fergusonite-type neodymium tantalate / r²SCAN0 / static dielectric constant κ: 17.9; vs lab value: static permittivity = 18.7 (M-type fergusonite, I2/a, ceramic, 300 K, infrared reflectivity fit)
tetragonal CaO3Zn2 (#119) / GGA-PBEsol / static dielectric constant κ: 9.0
trigonal O6RhRuSr (#149) / PBEsol+U / static dielectric constant κ: 27.0
ZnInGaO4 (Cmcm) / r²SCAN / static dielectric constant κ: 13.6
orthorhombic lanthanum gallate (#62) / r²SCAN / static dielectric constant κ: 27.1; vs lab value: static permittivity = 25 (orthorhombic, at 1 MHz)
orthorhombic Al2MnO8W (#65) / r²SCAN+U and HSE06 / static dielectric constant κ: 28.6
hexagonal AlHNNa (#186) / GGA-PBEsol / static dielectric constant κ: 7.9
monoclinic MgV2O6 (magnesium metavanadate) (#12), -2.4% uniaxial strain along [100] / GGA-PBEsol (remark: doubtful: a label or description may not fit the structure that was computed) / static dielectric constant κ: 12.1
B4PAs2Sb (Pmm2) / GGA-PBEsol (remark: doubtful) / static dielectric constant κ: 10.6
MnZrSnO6 (P42nm) / r²SCAN+U and HSE06 / static dielectric constant κ: 19.7
monoclinic ClCs6FH4 (#12) / r²SCAN+D3(BJ) / static dielectric constant κ: 8.6
trigonal CrLiS2 (#164) / r²SCAN and PBEsol+U / static dielectric constant κ: 14.3